{"formula": "TiCuGe2", "sg": "P4/nmm", "xc": "r²SCAN", "cell volume per atom [Å³/atom]": 14.9}
{"formula": "CsDyCdSe3", "sg": "Cmcm", "expt.": "volume 31.00 Å³/atom (153 K, diffraction)", "xc": "revTPSS", "cell volume per atom [Å³/atom]": 31.7}
{"formula": "(BF3)(PF3)", "sg": "Pna2_1, No. 33", "xc": "r²SCAN+rVV10", "cell volume per atom [Å³/atom]": 14.3}
{"formula": "Ta5W4Al", "sg": "P4/mmm, No. 123", "xc": "r²SCAN+D3(BJ)-ATM", "cell volume per atom [Å³/atom]": 16.7}
{"formula": "fluorite americium dioxide", "case": "+2.25% biaxial strain in the (001) plane", "expt.": "unstrained AmO2 (Fm-3m): volume 12.95 Å³/atom (diffraction)", "xc": "GGA-PBEsol", "cell volume per atom [Å³/atom]": 13.0}
{"formula": "PdCu2Al", "sg": "F-43m, No. 216", "xc": "HSE", "cell volume per atom [Å³/atom]": 13.2}
{"formula": "Li2SrMnCl6", "sg": "R3, No. 146", "xc": "r²SCAN+U", "cell volume per atom [Å³/atom]": 23.0}
{"formula": "Li4BaB2N4", "sg": "P-1", "xc": "r²SCAN", "cell volume per atom [Å³/atom]": 11.5}
{"formula": "Rh2As2SeS", "sg": "P2_1, No. 4", "xc": "HSE", "cell volume per atom [Å³/atom]": 16.7}
{"formula": "Ta8Nb8InSe6S", "sg": "P4mm", "xc": "r²SCAN+rVV10", "cell volume per atom [Å³/atom]": 18.4}
{"formula": "Fr2K2OBr2", "sg": "I4/mmm, No. 139", "xc": "HSE", "cell volume per atom [Å³/atom]": 37.9}
{"formula": "Ba2CuScO4", "sg": "P4/mmm", "xc": "HSE", "cell volume per atom [Å³/atom]": 17.0}